DFT results

Formula & Symmetry & System & Theory & Result & expt. \\
\hline
orthorhombic La2IrAuZn4 & Amm2, orthorhombic & - & r2SCAN & mean Bader charge (La) 1.45 e; mean Bader charge (Ir) -1.46 e; mean Bader charge (Au) -1.21 e; mean Bader charge (Zn) -0.06 e & - \\
Rh4NiRuAl6 & I4/mmm & - & r2SCAN & density of states within about 0.4 eV of the Fermi level 0.293 states/eV per atom & - \\
trigonal Ti3TaAl2C2 & P3m1, trigonal & - & r2SCAN & superconducting temperature at other mu star (0.10) 0.00 K; superconducting temperature at other mu star (0.16) 0.00 K & - \\
Ni2SiO4 & Fd-3m & at 5 GPa & PBEsol & hole mass (harmonic mean over directions) 1.451 m_e; largest spin moment on one atom 1.549 μB & Ni2SiO4 (Pnma): ordered moment = 2.08 μB (for Ni, the larger of two sites' moments, at 2 K, by neutron diffraction, on a powder) \\